{"formula": "Sr₃CeS₇", "sg": "No. 44", "xc": "r²SCAN+rVV10", "V/N [Å^3/atom]": 25}
{"formula": "PbBiF₅", "sg": "No. 15", "xc": "r2SCAN meta-GGA", "V/N [Å^3/atom]": 21}
{"formula": "Cs₂LaBiTe₄", "sg": "No. 10", "xc": "r2SCAN meta-GGA", "V/N [Å^3/atom]": 43}
{"formula": "Pt₇In₃", "sg": "No. 12", "xc": "r2SCAN meta-GGA", "V/N [Å^3/atom]": 16}
{"formula": "TbRh₄B₄", "sg": "No. 137", "xc": "r2SCAN meta-GGA", "V/N [Å^3/atom]": 12}
{"formula": "AuSeO₃", "sg": "No. 2", "xc": "r²SCAN+rVV10", "V/N [Å^3/atom]": 16}
{"formula": "YSc₃C₂", "sg": "No. 166", "xc": "DFT (PBEsol)", "V/N [Å^3/atom]": 19}
{"formula": "AgCuHgGeTe₄", "sg": "No. 82", "case": "+1.6% uniaxial strain along [110]", "xc": "PET-OMAD-S (machine-learned potential)", "V/N [Å^3/atom]": 30}
{"formula": "Sr5Ru2N6", "sg": "C2/c", "xc": "r2SCAN meta-GGA", "V/N [Å^3/atom]": 18}
{"formula": "HfTi₂MoC₂N₂", "sg": "No. 5", "case": "Imm2 order", "xc": "r2SCAN meta-GGA", "V/N [Å^3/atom]": 11}
{"formula": "GaAlB₃N₅", "sg": "No. 160", "case": "+1.5% biaxial strain in the (0001) plane", "xc": "r²SCAN+D4", "V/N [Å^3/atom]": 8}
{"formula": "L12 Pd₃Sn", "xc": "PBE0", "V/N [Å^3/atom]": 16, "lab value": "volume 15.61 Å³/atom (diffraction)"}
{"formula": "Ru2Ge", "sg": "P-62m", "xc": "DFT-LDA", "V/N [Å^3/atom]": 14}
{"formula": "SrCaSn₂N₄", "sg": "No. 99", "xc": "DFT-LDA", "V/N [Å^3/atom]": 16}
{"formula": "auric bromide (AuBr₃)", "sg": "No. 14", "xc": "rev-vdW-DF2", "V/N [Å^3/atom]": 30}
{"formula": "Li₂Si", "sg": "No. 166", "xc": "r²SCAN+rVV10", "V/N [Å^3/atom]": 17}